Computed values

Compound; Space group; System; Method; Theoretical E_gap [eV]; observed
silver scandium sulfide (AgScS₂); R3m; -; r²SCANh; 2.18; -
ZrOSe; P4/nmm; -; HSE06; 1.36; -
CdBeSi₂As₄; I4̄; -; HSE06; 1.81; -
barium rhodium niobium oxide (Ba₂RhNbO₆); Fm3̄m; -; HSE06; 2.83; -
PdTlRbF₃Br; Pm; +2% biaxial strain parallel to (001), zero out-of-plane strain; evGW0@r²SCAN; 4.74; -
barium palladium sulfide (BaPdS₂); Cmcm; -; PBE0; 2.15; -
InGa5Te3Se3; Cm; -; r²SCAN+D3(BJ)+SOC; 1.30; -
Ca₂BaSeO₆; R3̄; -1% isotropic strain within the (0001) plane; HSE06; 4.73; -
Ga₃P₂Sb; Cm; using the Ga₃As₂Sb cell parameters; r²SCAN+SOC; 0.00; Ga3P2Sb (alloy, F-43m): band gap 1.7 eV (film, spectroscopic ellipsometry)
Ti8O13; R-3; -; HSE06; 0.54; -
intermetallic CaPtAl₄; Cmcm; (110) surface, 4.0 Å thick; r²SCAN+SOC; 0.00; -
germanium(IV) sulfide (GeS₂); P4₂/nmc; at 3 GPa; HSE06+D3; 2.50; GeS2 (phase not stated) at ambient pressure: band gap 3.4 eV